DFT results

SevenNet-l3i5+D3(BJ) (machine-learned potential) gives a sheet of WSSe [Pm] (1 layer) a formation enthalpy of -0.66 eV/atom.

DFT (PBEsol) gives Lu$_{2}$SnI$_{2}$ [P$\bar{3}$m1] a maximum-to-minimum directional resistivity ratio of 16.39 and an intrinsic (phonon-limited) resistivity along the easy transport direction at 300 K of 60.54 μΩ-cm.

HSE06 hybrid DFT gives SnO [P21/c] a computed band gap of 1.94 eV. As measured, SnO (P4/nmm) has a band gap of 0.7 eV.

r2SCAN meta-GGA predicts that Rh$_{2}$CdIn [Fm$\bar{3}$m] has an electrical resistivity at 300 K of 3.7 μΩ-cm.

PET-MAD-S 1.6 (machine-learned potential) predicts that SrAl$_{2}$Ga$_{2}$ [P$\bar{3}$m1] has a lowest optical phonon frequency at Γ (imaginary shown as negative) of 89.06 cm^-1.

DFT (PBEsol) predicts that Sr2ZnN2 [I4/mmm] (at 5 GPa) has a unit-cell parameter a of 3.740 Å, a lattice constant c of 12.52 Å, a D$_{calc}$ of 5.095 g cm⁻³, an average nearest-neighbor distance ⟨d$_{NN}$⟩ of 2.078 Å, a shortest center-to-vertex distance in the Sr coordination polyhedron of 2.486 Å and a distance from strontium to the furthest atom in its first coordination sphere of 2.649 Å. When Sr2ZnN2 (I4/mmm) at ambient pressure is measured, a = 3.857, c = 12.935 Å (diffraction).

r2SCAN meta-GGA predicts that PtCu [Pm$\bar{3}$m] (P = 12 GPa) has an average volume per atom of 12.8 Å³/atom.

r2SCAN+rVV10 predicts that Be$_{3}$BC [R$\bar{3}$m] has a formation enthalpy of -0.10 eV/atom.

r2SCAN, of the electrons alone, at long wavelengths predicts that Na$_{3}$Y(BO$_{3}$)$_{2}$ [P2$_{1}$/c] has a n of 1.625 and a birefringence Δn of 0.028.

r2SCAN+D4 predicts that BiXeF$_{9}$ [P$\bar{1}$] has a net magnetization of 0.00 μB per atom.

DFT (PBEsol) predicts that Th3Cu4Sn4 [Immm] has a D$_{calc}$ of 10.08 g cm⁻³ and a Fermi-level density of states of 0.38 per eV per atom.

DFT (PBEsol) predicts that TiRuIrAl [F$\bar{4}$3m] has a B$_{0}$ of 247 GPa.

DFT (PBEsol) predicts that fcc La [Fm$\bar{3}$m] (remark: doubtful) has a directionally averaged linear coefficient of thermal expansion (CTE) at 300 K of 1.457 10⁻⁶/K and a Grüneisen constant γ at 300 K of 0.091. In experiments on La (P63/mmc), the Grüneisen parameter is 1 (approximate). In experiments on La (α, P63/mmc), the linear thermal expansion coefficient is 4.9 10⁻⁶/K (298 K).

DFT (PBEsol) predicts that a layer of Ga$_{3}$InP$_{4}$ on −0.25%-strained GaAs, starting with the cation plane has a magnitude of the barrier strain of 1.76 %.

PBEsol+DMFT at 600 K with a fixed double counting, paramagnetic gives Ni$_{3}$Cu [Pm$\bar{3}$m] (double counting: fixed, kelvin: 600) a charge gap of the paramagnetic DMFT solution of 0.0 eV, a DMFT mass renormalization of 1.9, a DMFT Sommerfeld coefficient per mole of formula units of 35.0 mJ/(mol K²), a maximum persistent local moment μ$_{loc}$ (one Cartesian component, paramagnetic DMFT) of 0.3 μ_B and a largest equal-time local moment ⟨m_z²⟩^(1/2) from dynamical mean-field theory (DMFT) of 1.02 μ_B.

TPSS predicts that zinc-blende BP [F$\bar{4}$3m] (P = 2 GPa) has a computed lowest direct bandgap of 3.718 eV. Experiment gives BP (F-43m) a smallest direct gap of 4.25 eV (film, photo- and electroreflectance).

DFT (PBEsol) gives RbCu2Si [R-3m] an intrinsic (phonon-limited) resistivity along the easy transport direction at 300 K of 12.98 μΩ-cm, a maximum-to-minimum directional resistivity ratio of 48.67, a resistivity due to phonon scattering at 77 K, calculated with Ziman's formula of 3.76 μΩ-cm, a relative temperature coefficient of the electron-phonon resistivity, d(ln ρ)/dT, at 300 K of 0.35 % per K, an electron momentum relaxation time at 300 K (Drude model) of 9.7 fs and a ħω_p (PBEsol) of 5.11 eV.

r2SCAN meta-GGA predicts that RbO$_{3}$I [R3m] has a B$_{0}$ of 28 GPa.

DFT (PBE) gives Nb3VO6 [R-3] a formation enthalpy of -2.32 eV/atom.

r2SCAN+rVV10 gives TlSnF$_{7}$ [P2$_{1}$] a D$_{calc}$ of 6.11 g cm⁻³ and a cohesion energy of 3.75 eV/atom.

r2SCAN+rVV10 predicts that NiZrTe$_{5}$ [Cmcm] has an average volume per atom of 27.2 Å³/atom.

HSE06@PBE gives a neutral O vacancy defect (next to 1 Hf and 1 Zr) in ordered BaHf$_{0.5}$Zr$_{0.5}$O$_{3}$ [P4/mmm] (30 atoms/cell) a computed widest band gap in the vicinity of the Fermi level of 3.675 eV and a computed electronic gap between occupied and empty levels of 1.250 eV.

r2SCAN meta-GGA gives Tl$_{2}$CuIn$_{3}$S$_{6}$ [R3m] an average volume per atom of 22.7 Å³/atom.

r2SCAN meta-GGA predicts that InTe [Fm$\bar{3}$m] ((111) plane strained biaxially by -1%) has a mean density of states in a window of roughly ±0.2 eV centred on E$_{F}$ of 0.462 states/eV per atom, a Fermi-surface average of v$_{F}$ of 9.777 10⁵ m/s and an average in-plane stress (tensile positive) of -0.671 GPa.

PET-OMAD-S (machine-learned potential) gives PbFCl-type BaFI a B$_{0}$ of 29 GPa. Experiment gives it a bulk modulus of 47 GPa.

r2SCAN meta-GGA predicts that Hf$_{2}$Os$_{2}$Ir$_{4}$B [Imm2] has a computed band gap of 0.00 eV.

HSE06 hybrid DFT predicts that a sheet of BiCl3 (-0.8% uniaxial strain in its plane, at right angles to a shortest lattice vector) has a computed lowest direct bandgap of 4.315 eV.

AM05 gives fcc Cu an average volume per atom of 11.2 Å³/atom. Measurements on it find a volume of 11.81 Å³/atom (diffraction).

r2SCAN+D4 predicts that GeF2 [Pnma] has a net magnetization of 0.00 μB per atom.

r2SCAN meta-GGA predicts that KTaSe$_{3}$ [P2$_{1}$/c] has a D$_{calc}$ of 5.29 g cm⁻³, an energy relative to the most stable decomposition products of -17 meV per atom and a cohesion energy of 4.39 eV/atom.

DFT (PBEsol) gives the (11-20) surface of CdGeN2 [P3m1] (9.8 Å film) an average nearest-neighbor distance ⟨d$_{NN}$⟩ of 1.910 Å, a vertical distance between the film's topmost and bottommost nuclei of 9.003 Å and a shortest interatomic contact of 1.745 Å.

DFT (PBEsol) predicts that BaSi$_{2}$ [P$\bar{3}$m1] (at the lattice parameters of CaSi$_{2}$) has a ρ × λ parallel to the c axis of 23.60 10⁻¹⁶ Ω m².